HSE run on β-Si3N4 (space group P63/m) finished: formation energy = -1.19 eV per atom [experiment: formation enthalpy = -828 kJ/mol (powder, 298.15 K, fluorine combustion calorimetry)]